Simulation summary

formula; space group; system; experiment; functional; remark; result
triclinic C24H32N6O2S4; P-1, triclinic; -; -; r2SCAN+rVV10 shifted to the HSE06 gap; -; "n(589 nm) at 47° from c 1.76; index of refraction at 589 nm along a principal axis tilted 33° from b 1.94; index of refraction at 33° to the a-axis for a wavelength of 589 nm 2.47"
tetragonal BaAc2Tl3; P4/mmm, tetragonal; -; -; r2SCAN; -; "principal component of the electric field gradient at the barium site -3.28 ×10²¹ V/m²; Ba quadrupolar asymmetry parameter η_Q 0.00; abs(C_Q) for Ba 18.7 MHz; max. NQR freq. (Ba) 9.36 MHz; principal component of the electric field gradient at the actinium site 5.53 ×10²¹ V/m²; Ac quadrupolar asymmetry parameter η_Q 0.00"
β′-MoO3; P2_1/c, monoclinic; -; MoO3 (orthorhombic alpha-MoO3, Pnma): band gap 3.2 eV; r2SCAN; -; theoretical band gap 1.95 eV
Fe2AlB2 MAB phase; -; -; -; r2SCAN; -; "mean Bader atomic volume of iron 11.5 Å3; mean Bader atomic volume of aluminum 6.0 Å3; mean Bader atomic volume of boron 8.2 Å3"
orthorhombic La3Ir2Cu3; Cmcm, orthorhombic; -; -; r2SCAN; -; "DOS at E_F with SOC 0.54 per eV per atom; SOC-corrected cohesive energy 4.93 eV atom⁻¹"
V2CP MAX phase; -; -; -; r2SCAN; -; "rms vibrational amplitude of vanadium along a single axis at T = 0 K 0.037 Å; rms vibrational amplitude of carbon along a single axis at T = 0 K 0.050 Å; rms vibrational amplitude of phosphorus along a single axis at T = 0 K 0.042 Å"
RbAuCl4; C2/c; -; formation enthalpy -614 kJ/mol (isoperibol solution calorimetry); r2SCAN+D4; -; ΔH_f -1.17 eV atom⁻¹
monoclinic KS2O3; Cc, monoclinic; F substituting for O (F(O)), Wyck. 4a, frac. coords. 0.12 0.06 0.44; -; r2SCAN with HSE06 band edges; -; "(+/0) defect level above the top of the valence band 1.97 eV; (+/0) defect level below the bottom of the conduction band 3.14 eV; (0/−) defect level above the top of the valence band 2.58 eV; (0/−) defect level below the bottom of the conduction band 2.54 eV"
SrFeRuGe2; I-4m2; -; -; r2SCAN; -; "real permittivity ε′ at 633 nm 5.6; imaginary dielectric function ε_2(633 nm) 16"
tetragonal CaMgSi2P4; I-4, tetragonal; -; -; r2SCAN; signs depend on the cell's orientation; "electrooptic constant r63 -1.59 pm/V; electrooptic constant r41 -0.68 pm/V; electrooptic constant r51 0.55 pm/V; electrooptic constant r13 -0.11 pm/V"
tetragonal Co4Pt5; I4/mmm, tetragonal; Ga substituting for Pt (Ga(Pt)) (next to 8 Co and 4 Pt), 1/15 substitution; -; PBEsol+DMFT; -; "long-time d-shell moment in the paramagnet (maximum over sites) 1.323 μ_B; maximum equal-time d-shell moment 1.823 μ_B"
P-Cu2MoS4; -; -; -; r2SCAN+rVV10 shifted to the HSE06 gap; -; "refractive index extrapolated to infinite wavelength 2.71; high-frequency relative permittivity 7.33; index of refraction at 589 nm 3.10; birefringence in the long-wavelength limit 0.325; birefringence value (Δn) at λ = 589 nm 0.424; E_onset (direct absorption, α = 1/μm) 2.35 eV"
Tl4NpO5; I4/m; -; -; r2SCAN+rVV10; -; "mass density 10.05 g/cc; E_compound − E_competing phases -40 meV/atom; cohesion energy 4.60 eV atom⁻¹"
junction between Zn0.9375Mg0.0625S0.3125Se0.6875 and germanium, coherently strained to (110)-oriented GaAs; -; -; -; HSE06+SOC; this method failed a lab check: barrier for electrons; CBM of Ge relative to Zn0.9375Mg0.0625S0.3125Se0.6875 -0.040 eV
K2Ac2US6; C2/m; -; -; r2SCAN+rVV10; -; "E_hull 92 meV/atom; cohesion energy 5.13 eV atom⁻¹; mass density 4.56 g/cc; ΔH_f (incl. SOC) -2.040 eV atom⁻¹"
Cu3Ga4Se8; P-4; -; -; r2SCAN; -; ρλ product along the least favorable axis 48.3 ×10⁻¹⁶ Ω m²
CoSn(PO4)2; C2/m; -; -; r2SCAN+U; -; "mass density 4.43 g/cc; E_compound − E_competing phases 1 meV/atom"
orthorhombic Mg5NiAu6; Immm, orthorhombic; -; -; r2SCAN; -; DOS at E_F with SOC 0.35 per eV per atom
cubic NdCu3Fe4O12; Im-3, cubic; -; -; r2SCAN+U; -; "principal component of the electric field gradient at the neodymium site 0.00 ×10²¹ V/m²; principal component of the electric field gradient at the copper site -13.5 ×10²¹ V/m²; Cu quadrupolar asymmetry parameter η_Q 0.25; abs(C_Q) for Cu 71.6 MHz; max. NQR freq. (Cu) 36.2 MHz; principal component of the electric field gradient at the iron site -0.49 ×10²¹ V/m²"
monoclinic Zr3Pd4Sb4; Pm, monoclinic; 121Sb Mössbauer spectroscopy; -; r2SCAN; -; average Mössbauer isomer shift (IS) referenced to InSb 1.75 mm/s
orthorhombic Ca2Rh2Mg; Immm, orthorhombic; -; -; PET-OMAD-S (machine-learned potential); -; lowest zone-centre optic mode frequency (negative when imaginary) 76.87 cm-1
Ca3IrAg2; Cmmm; -; -; r2SCAN; -; "C_abs/V of a small sphere in water (400–700 nm) 34 μm²/μm³; C_abs/V of a small sphere in water (700–1350 nm) 4.7 μm²/μm³"
CuFeSe4; P2/m; -; -; r2SCAN; -; "volume dependence of the magnetic moment, ∂ln m/∂ln V 0.89; bulk modulus (K) 66.5 GPa"
Gd2Ir2Be; Immm; -; -; r2SCAN; -; net spin moment 2.90 μB/atom
monoclinic Na2In2GeS6; Cc, monoclinic; -; volume 25.07 Å³/atom (293 K, diffraction); vdW-DF3-opt2; -; cell volume per atom 25.1 Å3/atom
monoclinic Ga4Se5S; Cm, monoclinic; -; -; r2SCAN; -; ΔH_f -0.71 eV atom⁻¹
tetragonal KSr3Ti2Ta2O12(001) surface; P-4m2, tetragonal; -; -; r2SCAN; -; γ_surf 1.16 J m-2
MgB2O4; C2/c; -; -; LDA; -; ΔH_f -2.88 eV atom⁻¹
tetragonal Ga2SbP; P-4m2, tetragonal; at T = 300 K; -; r2SCAN+rVV10; -; "lattice thermal conductivity 29 W/(m K); k_L (no isotope scattering) 29 W/(m K); lattice thermal conductivity at a grain size of 100 nm 10 W/(m K); thermal diffusivity due to phonons 18 mm²/s; constant-volume heat capacity 1.58 MJ/(m³ K); specific-heat-weighted anharmonic phonon linewidth in percent of frequency 0.73"
amorphous Zn46In26Zr15Ga13 oxide; -; -; -; r2SCAN+rVV10; a learned potential made the glass; "Born effective charge averaged over Ga atoms 2.95 e; Born effective charge averaged over In atoms 3.26 e; Born effective charge averaged over O atoms -2.19 e; Born effective charge averaged over Zn atoms 2.14 e; Born effective charge averaged over Zr atoms 4.91 e"
monoclinic Tl3Sb2AsTe6; C2/m, monoclinic; -; -; HSE06; -; theoretical band gap 0.41 eV
Ag3BO3; R-3c; Ni on Ag's site, in equilibrium with the phases into which the crystal would decompose; -; r2SCAN with HSE06 band edges; -; "defect formation energy ΔH_D,q (q = +1, E_F = E_V) 1.17 eV; defect formation energy ΔH_D,q (q = 0, E_F = E_V) 2.51 eV; defect formation energy ΔH_D,q (q = -1, E_F = E_V) 5.02 eV"